compound	space group	functional	RPA equilibrium volume [Å3/atom]	measured
Ag₃P₁₁	#8	the RPA on the volume (on r2SCAN's orbitals)	20.35	volume 20.31 Å³/atom (diffraction)